When Ca3Au8Al3 (C2/m, No. 12) is calculated with DFT (r2SCAN), the energy above the hull (EAH) is 3 meV/atom, the cohesive energy is 3.87 eV per atom, the DOS at E_F is 0.37 per eV per atom, the band-structure Sommerfeld coefficient γ_band is 12.0 mJ/(mol K²), the theoretical density is 10.48 g/cm³ and the formation energy with SOC is -0.714 eV per atom.
We ran DFT (r2SCAN) on Sc6WO12 (R-3, No. 148) and found that its 300 K volume is 11.45 Å³/atom, its mass density at 300 K is 4.93 g/cm³, its bulk modulus K_0 in the static approximation is 181 GPa, its volumetric elastic modulus at 0 K is 176 GPa, its volumetric elastic modulus at 300 K is 174 GPa and its heat capacity C_p at 300 K is 361 J/(mol K). Measurements on it find a volume of 11.66 Å³/atom (diffraction).
We ran r2SCAN, harmonic on TiRu7O16 (Immm, No. 71) and found that its vibrational contribution to the entropy at 298 K using the r²SCAN functional is 386 J/(mol K), its max. phonon frequency at q = 0 (r2SCAN, without NAC) is 729 1/cm, its largest imaginary phonon frequency (r2SCAN, given as negative, 0 if none) is 0 1/cm, its lowest zone-centre optical mode frequency calculated with r2SCAN (negative if imaginary) is 88 1/cm, its ⟨ω_ph⟩ (r2SCAN) is 392 1/cm and its zero-point energy (ZPE) calculated with r2SCAN is 72.9 meV/atom.
We ran DFT (r2SCAN) on Pu2Al3Ge (R-3m, No. 166) and found that its energy above the hull (EAH) is 0.0 meV/atom, its cohesive energy is 4.04 eV per atom, its DOS at E_F is 0.77 per eV per atom, its band-structure Sommerfeld coefficient γ_band is 10.86 mJ/(mol K²), its theoretical density is 8.99 g/cm³ and its formation energy with SOC is -0.510 eV per atom.